Calculated properties

Crystal & Space group & Case & experiment & Method & Remark & Result \\
\hline
trigonal ThCu$_2$P$_2$(0001) covered by cubic LaMg(100) & - & - & - & r2SCAN+rVV10 & - & shortest interatomic distance across the interface 2.98 angstrom; interface dipole -1.91 eV \\
clinopyroxene CaCoGe$_2$O$_6$ & - & at 600 K & - & r2SCAN+U & - & κ$_{ph}$ ∥ a 2.7 W/m·K; κ$_{ph}$ ∥ b 2.3 W/m·K; κ$_{lat}$ (c axis) 3.5 W/m·K \\
Mg$_6$TiO$_8$ & Fm-3m & O self-interstitial & - & HSE & - & trap level E$_t$ − E$_v$ (−/0) 4.36 eV; trap depth E$_c$ − E$_t$ (−/0) 1.11 eV; trap level E$_t$ − E$_v$ (2−/−) 4.80 eV; trap depth E$_c$ − E$_t$ (2−/−) 0.67 eV \\
Zn$_2$OSe & I-42d & - & - & r2SCAN with spin–orbit coupling & The undoped crystal's own electrons and holes change the coefficient by 10 μV/K or more up to 10¹⁸ per cm³ at 900 K, and the second set's often at heavier doping and lower temperature too. Those values hang on the gap, and on giving electrons and holes the same relaxation time. r2SCAN usually makes a gap too narrow. HSE06 gives these bands a gap of 1.80 eV & undoped electrical conductivity over relaxation time along the a axis at 900 K 0.011 ×10¹⁸ per Ω m s; undoped electrical conductivity over relaxation time along the c axis at 900 K 0.013 ×10¹⁸ per Ω m s \\
Sc4GeN2S & P-6m2 & - & - & r²SCAN & - & plasma frequency ω$_p$ 3.50 eV; Fermi velocity v$_F$ (rms) 4.89 ×10⁵ m/s; product of electrical resistivity ρ and carrier mean free path λ 20.2 ×10⁻¹⁶ Ω m²; smallest intraband plasma frequency 0.75 eV; max. plasma freq. 4.25 eV; electrical resistivity times electron mean free path (ρ·λ) for transport along the best axis 13.7 ×10⁻¹⁶ Ω m² \\
C$_{16}$H$_{10}$ & P2$_1$/c & - & - & r2SCAN+rVV10 & - & energy above the hull (EAH) 300 meV atom⁻¹; cohesion energy 5.47 eV per atom; theoretical density 1.26 g/cm3 \\
Ti$_3$Mo$_2$ & I4/mmm & - & - & r²SCAN & - & net magnetic moment μ 0.12 μ_B/atom \\
pseudobrookite MgTi$_2$O$_5$ & - & +3.6% shear strain between [010] and [100] & - & rigid-ion Morse (force field) & - & total energy per atom referenced to zero strain 3.299 meV atom⁻¹; σ$_{shear}$ 2.519 GPa \\
BaCa2Ga & Cmcm & - & - & r²SCAN & - & NN Ca–Ga separation 3.08 angstrom; NN Ba–Ga separation 3.45 angstrom \\
Zr$_2$Ti$_3$Ir & P6$_3$/mmc & - & - & r²SCAN & - & NN Ti–Ir separation 2.60 angstrom; first-neighbor distance r(Zr–Zr) 3.00 angstrom \\
BaCdGe & P6$_3$/mmc & - & volume 29.99 Å³/atom (diffraction) & LDA & - & cell volume per atom 28.4 Å3/atom \\
NaYS$_2$ & R-3m & - & - & r²SCAN & - & per-axis rms displacement of Na atoms from equilibrium at 298 K 0.131 angstrom; per-axis rms displacement of Y atoms from equilibrium at 298 K 0.085 angstrom; per-axis rms displacement of S atoms from equilibrium at 298 K 0.089 angstrom \\